First-principles data

At the r²SCAN level, K2PbCr2O8 (R-3m) (remark: has imaginary modes) shows a high-frequency dielectric constant ε∞ of 3.65, a refraction index of 1.91, a birefringence δ of 0.234, an optical reflectivity at photon energies below Eg of 0.098, an electronic polarizability of 21.9 Å³ per formula unit and a highest LO frequency of the IR-active modes of 994 cm-1.

According to r²SCAN+U and HSE06, rhodonite (CaMn4Si5O15) has a high-frequency dielectric constant ε∞ of 2.95, an ionic part of the relative permittivity of 5.63, a refraction index of 1.72, a birefringence δ of 0.012, an optical reflectivity at photon energies below Eg of 0.070 and an electronic polarizability of 27.7 Å³ per formula unit. As measured, CaMn4Si5O15 (P-1) has a refractive index of 1.739 (rhodonite, at 589 nm, greatest principal value) and a size of the birefringence of 0.013 (rhodonite, single crystal).

At the HSE level, RbAuBr3 (C2/m) shows a high-frequency dielectric constant ε∞ of 7.33, a refraction index of 2.71, a birefringence δ of 1.291, an optical reflectivity at photon energies below Eg of 0.212 and an electronic polarizability of 26.3 Å³ per formula unit.

According to HSE, LaYO3 (P2_1/m) has a high-frequency dielectric constant ε∞ of 3.32, a refraction index of 1.82, a birefringence δ of 0.064, an optical reflectivity at photon energies below Eg of 0.085 and an electronic polarizability of 9.73 Å³ per formula unit.

According to HSE, Ca3La4O9 (R3) has a high-frequency dielectric constant ε∞ of 3.58, a refraction index of 1.89, a birefringence δ of 0.016, an optical reflectivity at photon energies below Eg of 0.095 and an electronic polarizability of 30.8 Å³ per formula unit.

At the r²SCAN level, K3VO4 (I-42m) shows a high-frequency dielectric constant ε∞ of 2.48, an ionic part of the relative permittivity of 3.44, a refraction index of 1.58, a birefringence δ of 0.000, an optical reflectivity at photon energies below Eg of 0.050 and an electronic polarizability of 12.7 Å³ per formula unit.

According to r²SCAN+U and HSE06, Co2ScSnO6 (R3) has a high-frequency dielectric constant ε∞ of 4.73, an ionic part of the relative permittivity of 7.89, a refraction index of 2.17, a birefringence δ of 0.063, an optical reflectivity at photon energies below Eg of 0.137 and an electronic polarizability of 14.2 Å³ per formula unit.

According to r²SCAN and r²SCAN+rVV10, cubic perovskite CsCdCl3 has a high-frequency dielectric constant ε∞ of 3.21, an ionic part of the relative permittivity of 6.07, a refraction index of 1.79, a birefringence δ of 0.000, an optical reflectivity at photon energies below Eg of 0.080 and an electronic polarizability of 14.4 Å³ per formula unit. In experiments on CsCdCl3 (P63/mmc), the refractive index is 1.737 (at 589 nm, in the basal plane, grain immersion in white light).

At the r²SCAN+U and HSE06 level, NaBaFe2F9 (P2_1/c) shows a high-frequency dielectric constant ε∞ of 2.36, an ionic part of the relative permittivity of 9.29, a refraction index of 1.54, a birefringence δ of 0.015, an optical reflectivity at photon energies below Eg of 0.045 and an electronic polarizability of 13.0 Å³ per formula unit.

At the HSE level, monoclinic Ba2CuSi2O7 shows a high-frequency dielectric constant ε∞ of 2.98, a refraction index of 1.73, a birefringence δ of 0.051, an optical reflectivity at photon energies below Eg of 0.071 and an electronic polarizability of 17.1 Å³ per formula unit.

According to r²SCAN, α-SrSiO3 (C2/c) has a high-frequency dielectric constant ε∞ of 2.64, a lowest optic-mode frequency ω_opt,min of 89 cm-1 and a max. Gamma-point phonon frequency (incl. LO/TO splitting) of 1148 cm-1.

According to r²SCAN+U and HSE06, Ba2CoMoO6 (Fm-3m) has a high-frequency dielectric constant ε∞ of 4.94, an ionic part of the relative permittivity of 19.3, a refraction index of 2.22, a birefringence δ of 0.000, an optical reflectivity at photon energies below Eg of 0.144 and an electronic polarizability of 18.0 Å³ per formula unit.

At the PBEsol+U level, TiVO4 (C2/m) shows a high-frequency dielectric constant ε∞ of 6.62, an ionic part of the relative permittivity of 19.7, a refraction index of 2.57, a birefringence δ of 0.108, an optical reflectivity at photon energies below Eg of 0.194 and an electronic polarizability of 10.9 Å³ per formula unit.

At the r²SCAN+U and HSE06 level, SrMnN2 (P2_1/c) shows a high-frequency dielectric constant ε∞ of 9.43, an ionic part of the relative permittivity of 10.7, a refraction index of 3.07, a birefringence δ of 1.019, an optical reflectivity at photon energies below Eg of 0.259 and an electronic polarizability of 10.4 Å³ per formula unit.

At the HSE level, Sr3MgCoO6 (C2/c) shows a high-frequency dielectric constant ε∞ of 4.24, a refraction index of 2.06, a birefringence δ of 0.045, an optical reflectivity at photon energies below Eg of 0.120 and an electronic polarizability of 17.5 Å³ per formula unit.

According to r²SCAN and r²SCAN+rVV10, alpha-V2O5 (Pmmn) has a high-frequency dielectric constant ε∞ of 5.27, an ionic part of the relative permittivity of 12.9, a refraction index of 2.29, a birefringence δ of 0.508, an optical reflectivity at photon energies below Eg of 0.154 and an electronic polarizability of 12.1 Å³ per formula unit. Experiment gives it an electronic permittivity of 4 and a refractive index of 2.42.

At the r²SCAN and r²SCAN+rVV10 level, Sb6O5F8 (P1) shows a high-frequency dielectric constant ε∞ of 3.36, an ionic part of the relative permittivity of 18.6, a refraction index of 1.83, a birefringence δ of 0.174, an optical reflectivity at photon energies below Eg of 0.086 and an electronic polarizability of 33.7 Å³ per formula unit.

At the HSE level, LiPdAlF6 (P-31c) shows a high-frequency dielectric constant ε∞ of 2.34, a refraction index of 1.53, a birefringence δ of 0.010, an optical reflectivity at photon energies below Eg of 0.044 and an electronic polarizability of 7.22 Å³ per formula unit.

According to HSE, Zn2TaMoO6 (P2_1/m) has a high-frequency dielectric constant ε∞ of 5.23, a refraction index of 2.29, a birefringence δ of 0.132, an optical reflectivity at photon energies below Eg of 0.153 and an electronic polarizability of 15.3 Å³ per formula unit.

According to HSE, Ag2GaSbSe4 (I-4) has a high-frequency dielectric constant ε∞ of 8.43, a refraction index of 2.90, a birefringence δ of 0.065, an optical reflectivity at photon energies below Eg of 0.238 and an electronic polarizability of 37.3 Å³ per formula unit.

At the r²SCAN level, Li2BaSiO4 (P6_3cm) shows a high-frequency dielectric constant ε∞ of 2.92, an ionic part of the relative permittivity of 9.42, a refraction index of 1.71, a birefringence δ of 0.003, an optical reflectivity at photon energies below Eg of 0.068 and an electronic polarizability of 9.32 Å³ per formula unit.

At the HSE level, RbVF4·2H2O (C2/c) shows a high-frequency dielectric constant ε∞ of 2.11, a refraction index of 1.45, a birefringence δ of 0.033, an optical reflectivity at photon energies below Eg of 0.034 and an electronic polarizability of 9.09 Å³ per formula unit.

According to r²SCAN, RbH5P2O8 (C2/c) (remark: has imaginary modes) has a high-frequency dielectric constant ε∞ of 2.22, a refraction index of 1.49, a birefringence δ of 0.058, an optical reflectivity at photon energies below Eg of 0.039, an electronic polarizability of 12.9 Å³ per formula unit and a highest LO frequency of the IR-active modes of 3102 cm-1.

According to r²SCAN+U and HSE06, YBiNi2O6 (R3) has a high-frequency dielectric constant ε∞ of 4.85, an ionic part of the relative permittivity of 7.60, a refraction index of 2.20, a birefringence δ of 0.081, an optical reflectivity at photon energies below Eg of 0.141 and an electronic polarizability of 16.1 Å³ per formula unit.

At the HSE level, Na3GaF6 (P21/c) shows a high-frequency dielectric constant ε∞ of 1.88, a refraction index of 1.37, a birefringence δ of 0.002, an optical reflectivity at photon energies below Eg of 0.025 and an electronic polarizability of 6.54 Å³ per formula unit.

According to HSE, La2HfO5 (Cmcm) has a high-frequency dielectric constant ε∞ of 3.55, a refraction index of 1.88, a birefringence δ of 0.041, an optical reflectivity at photon energies below Eg of 0.094 and an electronic polarizability of 15.4 Å³ per formula unit.

According to HSEsol, ordered Mg0.8Cd0.2Te (P3m1) has a high-frequency dielectric constant ε∞ of 5.36, a min. optical phonon freq. (Γ point) of 14 cm-1 and a max. Gamma-point phonon frequency (incl. LO/TO splitting) of 288 cm-1.

At the HSE level, krausite (KFe(SO4)2·H2O) shows a high-frequency dielectric constant ε∞ of 2.67, a refraction index of 1.63, a birefringence δ of 0.141, an optical reflectivity at photon energies below Eg of 0.058 and an electronic polarizability of 15.4 Å³ per formula unit. In experiments on it, the refractive index is 1.65 (krausite, at 589 nm, single listed value).

According to r²SCAN and r²SCAN+rVV10, GaPTeSe3 (P1) has a high-frequency dielectric constant ε∞ of 7.59, an ionic part of the relative permittivity of 2.89, a refraction index of 2.75, a birefringence δ of 0.158, an optical reflectivity at photon energies below Eg of 0.218 and an electronic polarizability of 27.2 Å³ per formula unit.

According to HSE, SiAsS3 (C2/m) has a high-frequency dielectric constant ε∞ of 6.96, a refraction index of 2.64, a birefringence δ of 0.873, an optical reflectivity at photon energies below Eg of 0.203 and an electronic polarizability of 17.7 Å³ per formula unit.

At the HSE level, LaCoN3 (P-1) shows a high-frequency dielectric constant ε∞ of 7.77, a refraction index of 2.79, a birefringence δ of 1.229, an optical reflectivity at photon energies below Eg of 0.223 and an electronic polarizability of 12.8 Å³ per formula unit.

At the HSE level, LiFe(SeO3)2 (I-42d) shows a high-frequency dielectric constant ε∞ of 3.38, a refraction index of 1.84, a birefringence δ of 0.060, an optical reflectivity at photon energies below Eg of 0.087 and an electronic polarizability of 15.1 Å³ per formula unit.